First-principles data

With r2SCAN, we obtain for Li5TaO5 (C2/c) a bulk modulus of 82 GPa.

With r2SCAN, we obtain for OsLa3O7 (#63) a bulk modulus of 128 GPa.

With r2SCAN, we obtain for Mo2TaSi6 (#21) a bulk modulus of 212 GPa.

Calculations on CoY3Te (#11) with MACE-MPA-0 (machine-learned potential) yield a bulk modulus of 57 GPa.

With r2SCAN, we obtain for TiNi4Zn (F-43m) a bulk modulus of 195 GPa.

With revTPSS, Reuss's bound, as under hydrostatic pressure, we obtain for CuBiOSe (#129) a bulk modulus of 85 GPa. In experiments on it, the bulk modulus is 83 GPa (powder, synchrotron XRD in diamond anvil cell).

With r2SCAN, we obtain for SnGaNi (#216) a bulk modulus of 109 GPa.

With r2SCAN, we obtain for In4TiSc3 (#123) a bulk modulus of 77 GPa.

With r2SCAN+rVV10, we obtain for AlIn3Sb4 (#215) a bulk modulus of 49 GPa.

With r2SCAN, we obtain for Rh2NiLaB (#123) a bulk modulus of 167 GPa.

Calculations on NiCd15Si16N32 (#1) with r2SCAN yield a bulk modulus of 191 GPa.

With r2SCAN, we obtain for CaYO(BO3) (Pnma) a bulk modulus of 102 GPa.